First-principles data

## Rb3TaO4 [Pnma]
DFT (r2SCAN) results
calculated smallest direct gap: 4.30 eV
calculated Eg (with SOC): 4.27 eV

## BaPu2O4 [Fd-3m]
hybrid DFT (HSE06) results
calculated smallest direct gap: 1.16 eV

## Fr2TlCuF6 [Fm-3m]
hybrid DFT (HSE06) results
calculated smallest direct gap: 2.03 eV
calculated Eg (with SOC): 2.00 eV

## MnCl2F [C2/m]
hybrid DFT (HSE06) results
calculated smallest direct gap: 1.89 eV

## V3Si2O8 [Pc]
r2SCAN+U results
calculated smallest direct gap: 0.60 eV

## Rb3TaCl2F6 [C2/m]
DFT (r2SCAN) results
calculated smallest direct gap: 3.97 eV
calculated Eg (with SOC): 3.84 eV

## GeAs2Te4 [R-3m]
HSE06+D3 results
calculated smallest direct gap: 0.37 eV

## BiRuO4 [P2_1/c]
DFT (r2SCAN) results
calculated smallest direct gap: 0.69 eV
calculated Eg (with SOC): 0.42 eV

## NiCo(TeO3)2 [C2]
r2SCAN+U results
calculated smallest direct gap: 3.25 eV
calculated Eg (with SOC): 2.84 eV

## Sc2OSe2 [C2/m]
hybrid DFT (HSE06) results
calculated smallest direct gap: 2.48 eV
calculated Eg (with SOC): 1.90 eV

## Cs3RbMg2Pb2 [Pm]
hybrid DFT (HSE06) results
calculated smallest direct gap: 0.37 eV
calculated Eg (with SOC): 0.18 eV
calculated spin-orbit-corrected direct band-gap energy: 0.47 eV

## CdSn2Br6 [R-3m]
hybrid DFT (HSE06) results
calculated smallest direct gap: 2.80 eV
calculated Eg (with SOC): 2.73 eV
calculated spin-orbit-corrected direct band-gap energy: 2.73 eV

## KTlHgSnTe4 [I222]
hybrid DFT (HSE06) results
calculated smallest direct gap: 1.45 eV
calculated Eg (with SOC): 1.11 eV
calculated spin-orbit-corrected direct band-gap energy: 1.19 eV

## KScSe2 [R-3m]
hybrid DFT (HSE06) results
calculated smallest direct gap: 3.10 eV
calculated Eg (with SOC): 2.13 eV
calculated spin-orbit-corrected direct band-gap energy: 2.94 eV

## BaGa2GeS6 [P1]
hybrid DFT (HSE06) results
calculated smallest direct gap: 3.93 eV
calculated Eg (with SOC): 3.89 eV
density: 3.76 g/cm3
energy above the convex hull of competing phases: 9 meV per atom
observed: BaGa2GeS6 (R3): band gap = 3.37 eV; BaGa2GeS6 (alloy, R3): band gap = 3.23 eV; BaGa2GeS6 (trigonal, R3): density = 3.89 g/cm³ (X-ray density)

## Al2O3 [Cmc2_1]
DFT (r2SCAN) results
calculated smallest direct gap: 4.97 eV
observed: Al2O3 (sapphire, R-3c): band gap = 9.0 eV

## PtIn6Ga2O8 [Fm-3m]
hybrid DFT (HSE06) results
calculated smallest direct gap: 1.63 eV
calculated Eg (with SOC): 1.47 eV
calculated spin-orbit-corrected direct band-gap energy: 1.52 eV

## ZnGaAlO4 [Imma]
DFT (r2SCAN) results
calculated smallest direct gap: 3.67 eV

## ZrSe3 [P21/m]
GW (G0W0 from r2SCAN) results
calculated smallest direct gap: 1.56 eV
renormalisation factor Z at the valence-band maximum: 0.77
spectral weight of the quasiparticle peak at the CBM: 0.77
calculated Eg (with SOC): 1.22 eV
calculated spin-orbit-corrected direct band-gap energy: 1.46 eV
observed: optical gap = 1.25 eV (ZrSe3 type)

## Na2HfGe2O7 [P-1]
hybrid DFT (HSE06) results
calculated smallest direct gap: 5.59 eV
calculated Eg (with SOC): 5.59 eV
calculated spin-orbit-corrected direct band-gap energy: 5.59 eV

## Ba5Bi4 [Cmce]
hybrid DFT (HSE06) results
calculated smallest direct gap: 0.78 eV
calculated Eg (with SOC): 0.25 eV
calculated spin-orbit-corrected direct band-gap energy: 0.52 eV